Simulation summary

When the interface between VRh3 and AlN(0001) is calculated with r2SCAN with HSE06 band edges (remark: this method failed its lab check), the E_c − E_F at the interface is 3.18 eV and the E_F − E_v at the interface is 2.43 eV. We ran DFT (r2SCAN) on Y3SiS2 (Immm, orthorhombic) and found that its elongation of the crystal's equilibrium form is 1.03, its Wulff shape flatness is 1.03, its area-averaged γ of the equilibrium crystal shape (ECS) is 0.774 J m-2, its ΔE_f (5 nm particle) is -1.720 eV atom⁻¹ and its sphericity (Wulff construction) is 0.82. When Rh2FeSb (I4/mmm) is calculated with DFT (r2SCAN) (remark: metallic, and in good metals electrons carry most of the heat), the bulk/shear modulus ratio is 2.72, the compressional wave velocity is 5.23 km s⁻¹, the sound velocity v_T (shear mode) is 2.60 km s⁻¹, the mean sound velocity v_m is 2.92 km s⁻¹, the Debye characteristic temperature is 353 K and the κ_min is 0.96 W/(m·K). When NiNb2N4 (Immm, orthorhombic) is calculated with DFT (r2SCAN), the computed band gap is 0.51 eV. We ran r2SCAN+rVV10 shifted to the HSE06 gap on Cs2KLuCl6 (Fm-3m) and found that its refractive index extrapolated to infinite wavelength is 1.65, its ε_∞ is 2.72, its refractive index at a wavelength of 589 nm is 1.67, its Abbe value is 45, its direct optical absorption onset E_onset at 1 μm⁻¹ is 6.81 eV and its computed offset of the absorption onset above the band gap is 0.15 eV. When NH4FeMo2O8 (Pnma, orthorhombic) is calculated with r2SCAN+U, the paramagnetic Curie temperature θ_p is -15 K. When the point defect Al(Si) in niocalite Ca7NbSi4O17F (site 2a at 0.03 0.43 0.45) is calculated with r2SCAN with HSE06 band edges, the photoluminescence linewidth at 300 K for recombination of a conduction-band electron with the defect in charge state 0 is 0.73 eV. When Sr2NiCuSn4 (Amm2, orthorhombic) is calculated with DFT (r2SCAN), the B_0 is 59 GPa. We ran DFT (r2SCAN) on Cu3AsSe2S2 (Fmm2) and found that its elastic stiffness C44 is 41.2 GPa, its elastic stiffness C55 is 40.3 GPa and its elastic stiffness C66 is 19.4 GPa. When monoclinic Ga2O3(100) on an orthorhombic PtGeSe(010) substrate is calculated with r2SCAN+rVV10 with HSE06 band edges, the valence-band offset (Ga2O3 minus PtGeSe) is -1.79 eV and the conduction-band offset (Ga2O3 minus PtGeSe) is 1.48 eV. Experimentally, Zn3Ta2O8 (C2/c) has a band gap of 4.5 eV (powder, UV-Vis diffuse reflectance). We ran GW (G0W0 from r2SCAN) on Zn3Ta2O8 (C2/c) and found that its computed band gap is 5.82 eV. When Sr3CaCoO6 (R-3c) is calculated with r2SCAN+U shifted to the HSE06 gap, the refractive index extrapolated to infinite wavelength is 2.10, the ε_∞ is 4.43, the refractive index at a wavelength of 589 nm is 2.23, the optical anisotropy Δn in the long-wavelength limit is 0.043, the optical anisotropy Δn (589 nm) is 0.050 and the Abbe value is 10.